DFT results

zinc-blende BeS in F-43m, cubic, -2% uniaxial strain along [110]; TASK; computed E_g: 4.1 eV; vs experiment: unstrained BeS (F-43m): band gap = 5.5 eV
NaNbTe2 in P63/mmc, hexagonal; HSE06; computed E_g: 0.9 eV
V2W2O11 in P-1, triclinic; DD-r2SCANH with spin-orbit coupling; computed E_g: 3.6 eV
chalcopyrite BeSiAs2; HSE06; computed E_g: 1.6 eV
ordered RbI0.75Cl0.25 in Cmmm, orthorhombic; HSE06; computed E_g: 4.8 eV
In2NBi in P3m1; PBEsol (remark: doubtful: it relaxed to a cell whose proportions differ from the given one's by over 8%); computed E_g: 0.0 eV
Al3In2P2Sb3 in Imm2; HSE12s; computed E_g: 1.4 eV
K2Ge2F4ICl in Pm; WC; computed E_g: 3.3 eV
CsLaMgI6 in P312; r2SCAN+rVV10; computed E_g: 3.6 eV
Cu2Ga3 in P-3m1, trigonal, +1.5% uniaxial strain along [0001]; HSE06; computed E_g: 0.0 eV
Si2OS3 in P-4n2, tetragonal; r2SCAN+rVV10; computed E_g: 3.1 eV
Eu3Zn2Sb3O14 in R-3m, rhombohedral; HSE06; computed E_g: 3.1 eV
CaAuSb, (10-10) film, about 8 Å thick; HSE06; computed E_g: 0.6 eV
TaCo2B2 in I4/mmm, tetragonal, -2.25% biaxial strain in the (110) plane; TASK; computed E_g: 0.0 eV
ordered Zr0.25Ti0.75 in Cmcm, orthorhombic; r2SCAN+SOC; computed E_g: 0.0 eV; vs experiment: Zr0.25Ti0.75 (alloy, α (hcp), P63/mmc): band gap = 0 eV (a metal, no gap)
K2PmBiSe4 in P2/m; HSE06 (remark: 4f levels left out); computed E_g: 2.5 eV
Er3O3SeCl in R-3m, rhombohedral; r2SCAN+rVV10 (remark: 4f levels left out); computed E_g: 2.6 eV
C6H18N2O10Te2V2 in P21/c, monoclinic; HSE06; computed E_g: 4.3 eV
KBaMnBr5 in C2/c; r2SCAN+U+rVV10; computed E_g: 4.2 eV
Ni2GeO4 in Imma, orthorhombic; r2SCAN+U; computed E_g: 2.5 eV
3R-AgScO2; HSE06; computed E_g: 3.5 eV; vs experiment: optical gap = 3.8 eV (powder, diffuse reflectance)
Rh4AlSi3 in R3; r2SCAN; computed E_g: 0.0 eV
Fe2NiPt4Cu in P4mm, tetragonal; r2SCAN; computed E_g: 0.0 eV
Cs4Zn3CdAs4 in I-42m; HSE06; computed E_g: 0.6 eV